Calculated properties

Within r²SCAN, Ba3Se2O6I2 in No. 15 is found to have an energy above hull of 0.0 meV/atom, a cohesive energy of 4.44 eV/atom, a density of 4.81 g/cm³ and a formation energy with spin-orbit coupling of -2.068 eV/atom. orthorhombic arsenic pentoxide was studied in r²SCAN, where its largest longitudinal e equals 0.05 C/m², its largest longitudinal d equals 0.3 pC/N, its largest shear d equals 1.6 pC/N, its size of hydrostatic d equals 0.0 pC/N, its largest longitudinal g equals 4.3 mV m/N and its largest thickness coupling k2 equals 0.0 %. Within r²SCAN, the yttrium rhodium germanide YRh2Ge in No. 194 is found to have a theoretical band gap of 0.00 eV. Within PBEsol, the hafnium carbide Hf4C3 in No. 166 is found to have a formation energy of -0.89 eV/atom. Within PBEsol, Sn4Se3Te in No. 166 (-0.75% (0001) biaxial strain) (remark: without LO-TO splitting) is found to have a highest zone-center phonon of 158 cm-1. nickel ditelluride (NiTe2) in No. 227 was studied in r2SCAN+rVV10, where its theoretical band gap equals 0.00 eV. Measurements on NiTe2 (P-3m1) find a band gap of 0 eV (a metal, no gap). SrNb2O11P2 in No. 166 was studied in r²SCAN, where its bulk modulus equals 93 GPa. KAc2NpO8 in No. 10 was studied in r²SCAN, where its electron mass (along a) equals 1.9 m_e.